Pm
First ionization energy: 5.58 eV

Sm
First ionization energy: 5.64 eV

Eu
First ionization energy: 5.67 eV

Gd
First ionization energy: 6.15 eV

Tb
First ionization energy: 5.86 eV

Dy
First ionization energy: 5.94 eV

Ho
First ionization energy: 6.02 eV

Er
First ionization energy: 6.11 eV

Tm
First ionization energy: 6.18 eV

Yb
First ionization energy: 6.25 eV